Simulation summary

According to r2SCAN+rVV10, NdYSbTe3 [Pmm2, no. 25] has a largest minus smallest principal plasma frequency of 5.44 eV.
At the r2SCAN+rVV10 level, K3Pb2Sn4H3 [P31m, no. 157] shows a heat of formation of -0.19 eV/atom.
At the rev-vdW-DF2 level, an isolated sheet of CrPS4 [C2/m, no. 12] (1L) shows a heat of formation of -0.47 eV/atom.
According to r2SCAN+rVV10, Lu2ZrSb2 [P4/nmm] has a current spin polarization P (majority minus minority) of 0.0 %, a √⟨v_F²⟩ of 3.69 10⁵ m/s, a minimum plasma frequency over all directions of 0.52 eV, a ρ0λ of 30.3 10⁻¹⁶ Ω m², a resistivity times electron mean free path along the axis where the product is smallest of 20.6 10⁻¹⁶ Ω m² and a (ρλ)_max (worst axis) of 635.5 10⁻¹⁶ Ω m².
At the r2SCAN level, PdHg [Imma, no. 74] shows a heat of formation of -0.20 eV/atom. Measurements on PdHg (P4/mmm) find a formation enthalpy of -11.3 kcal/mol, or -0.245 eV/atom.
According to r2SCAN, KThF4 [Pm] has a density ρ of 6.18 g/cm3, a ΔE vs. competing phases of 228 meV atom⁻¹ and a cohesive energy per atom of 5.35 eV/atom.
According to r2SCAN+rVV10, the (11-20) BaAlSiH surface [P3m1, no. 156] has a γ_surf of 1.01 J m-2.
At the r2SCAN+U level, Rb2FeI2Br2 [P2, no. 3] shows a computed VBM–CBM gap of 2.74 eV.
At the r2SCAN+U level, V3O5 [P21/c, no. 14] shows a largest atomic magnetic moment of 1.46 μB, a magnetization of 0.65 T and an energetic preference for ferromagnetism over the lowest-lying alternative ordering of 7.3 meV per magnetic atom. Measurements on V3O5 (P2/c) find an ordered moment of 0.67 μB (for V, 1.5 K, neutron powder diffraction).
According to r2SCAN, Si3As4S12 [P23, no. 195] has a mean atomic volume of 35.9 Å³ per atom.
According to PBEsol, RhPtAgAl3 [P4mm] has a wavenumber of the lowest-lying optical phonon at the Brillouin zone centre (negative if imaginary) of 63.61 cm⁻¹.
At the r2SCAN+D4 level, WO3 [I4mm, no. 107] shows a heat of formation of -2.19 eV/atom. Measurements on WO3 (P21/c) find a formation enthalpy of -843.5 kJ/mol, or -2.186 eV/atom.
At the HSE06 level, KNa4Cl5 [R-3m] shows a computed VBM–CBM gap of 6.54 eV.
At the HSE06 level, HfS2Br2 [C2/m, no. 12] shows a computed minimum direct band gap of 2.59 eV.
According to r2SCAN+U+rVV10, K2NiVF6 [P4/mmm, no. 123] has a net spin moment of 0.00 μB per atom.
At the PBE+D3(BJ) level, a sheet of W2Mo2S5Te3 [Cm] (2 layers) shows a cleavage energy of 0.50 J m-2.
At the AM05 level, 3C-SiC [F-43m, no. 216] (under 10 GPa) (remark: without LO-TO splitting) shows a top zone-centre optical mode of 827 cm⁻¹. In experiments on SiC (3C (zinc blende), F-43m) at ambient pressure, the highest zone-centre phonon is 797.5 cm⁻¹ (292 K, FTIR reflectance).
At the r2SCAN level, TiGePo [P4/nmm, no. 129] shows an electrical resistivity of a square nanowire 8 nm wide at room temperature (r2SCAN) of 31.4 μΩ cm.
According to r2SCAN, Li5CuIn3 [P3m1] has a heat of formation of -0.30 eV/atom.
According to r2SCAN+rVV10, TlSbO3 [P-31c, no. 163] has a computed minimum direct band gap of 2.75 eV.
According to r2SCAN, RbIrTe2 [R-3m] has a heat of formation of -0.62 eV/atom.
According to r2SCAN, Ga4Sb2O9 [P-3c1, no. 165] has a net spin moment of 0.00 μB per atom.
According to r2SCAN, Sr2LuTaO6 [P21/c, no. 14] has a heat of formation of -3.48 eV/atom.
According to Stillinger-Weber (force field), wurtzite ZnS [P63mc, no. 186] (under biaxial strain of -3% in the (0001) plane) has a mean atomic volume of 19.3 Å³ per atom. Experimentally, unstrained ZnS (P63mc) has a volume of 19.81 Å³/atom (diffraction).
According to an optimally tuned hybrid, NaBeP [P4/nmm] has a computed VBM–CBM gap of 2.52 eV.
At the PBEsol, harmonic level, Rh2BeH2 [I4/mmm, no. 139] shows a mean force constant of H (PBEsol) of 57 N/m.
At the PBE0 level, Rb2AgFeCl6 [Fm-3m, no. 225] shows a net spin moment of 0.00 μB per atom.
At the PBEsol level, SrPtAs [P213, no. 198] shows a mean atomic volume of 23.4 Å³ per atom.
According to MACE-MPA-0 (machine-learned potential), O1-LiTiS2 has a mean atomic volume of 16.0 Å³ per atom. Experimentally, it has a volume of 16.03 Å³/atom (diffraction).
At the vdW-DF3-opt2 level, TiTeS [P3m1, no. 156] shows a net spin moment of 0.00 μB per atom.
According to r2SCAN, BaPdBi [P63/mmc, no. 194] has an electrical resistivity of a square nanowire 8 nm wide at room temperature (r2SCAN) of 46.8 μΩ cm.
At the r2SCAN level, Li4Al4Si4H [R3m] shows a density ρ of 1.98 g/cm3, a cohesive energy per atom of 3.32 eV/atom and a total density of states (TDOS) at EF of 0.183 per eV per atom.